Calculated properties

Au2 Ge2 La1 (space group I4/mmm) by r²SCAN+D3 → volume 20.6 Å3/atom
As3 Sc1 Se6 (space group R3) by r²SCAN+rVV10 → volume 29.3 Å3/atom
Ge3Si5 (space group R3m) by LDA → volume 20.3 Å3/atom
Cd2 Hg1 O3 (space group C2/m) by r²SCAN → volume 14.7 Å3/atom
MnNb35N18 (space group Cm) by GGA-PBEsol → volume 13.1 Å3/atom
Ag2 Sb1 Se2 Te1 (space group Cmc2_1) by r²SCAN+rVV10 → volume 29.8 Å3/atom
Cr7 Ge1 (space group Pm-3) by r²SCAN+SOC → volume 11.7 Å3/atom
Cu3S2Se (space group R3m) by r²SCAN → volume 18.2 Å3/atom
N4 Ti2 Zr1 (space group Cmcm) by HSE → volume 10.2 Å3/atom
hcp Ag by optB88-vdW → volume 17.7 Å3/atom; vs experiment: volume 17.81 Å³/atom (diffraction)
Mo2 O8 Zr1 (space group C2/m) by rev-vdW-DF2 → volume 15.1 Å3/atom; vs experiment: Mo2 O8 Zr1 (C2/c): volume 13.00 Å³/atom (diffraction)
Li7Nb8O24 (space group P1) by r²SCAN → volume 10.9 Å3/atom
Ca4AsPO (space group I4mm) by r²SCAN → volume 22.1 Å3/atom
Cs1 F6 Mg1 Np1 (space group Imma) by r²SCAN+U → volume 17.0 Å3/atom
Sr3Ag4Sn4 (space group Immm) by r²SCAN → volume 26.3 Å3/atom
ZnTe (space group P63/mmc), started as P63/mmc by GGA-PBEsol → volume 27.9 Å3/atom; vs experiment: ZnTe (F-43m): volume 28.08 Å³/atom (diffraction)
epsilon-Co (space group P4_132), -1.5% biaxial strain in the (110) plane by EAM (force field) → volume 11.4 Å3/atom; vs experiment: unstrained Co (Fm-3m): volume 11.13 Å³/atom (291 K, diffraction)
Ba2LuIrO6 (space group Fm-3m) by r²SCAN → volume 14.2 Å3/atom
Ga4 O5 (space group Pnma) by r²SCAN → volume 14.2 Å3/atom
zinc-blende Si0.5Ge0.5 (space group F-43m), at 3 GPa by GGA-PBEsol → volume 20.5 Å3/atom
Au2 Cu2 Mn1 (space group C2/m) by r²SCAN → volume 14.7 Å3/atom
Hg1 Se1 Te1 Zn1 (space group P3m1), -1.5% biaxial strain in the (001) plane by r²SCAN → volume 28.4 Å3/atom
Bi1 Cu1 Se1 Te1 (space group R-3m) by SevenNet-0+D3(BJ) (machine-learned potential) → volume 25.7 Å3/atom
C1 Ta2 (space group Pnma) by HSE → volume 13.7 Å3/atom; vs experiment: C1 Ta2 (P-3m1): volume 13.77 Å³/atom (293 K, diffraction)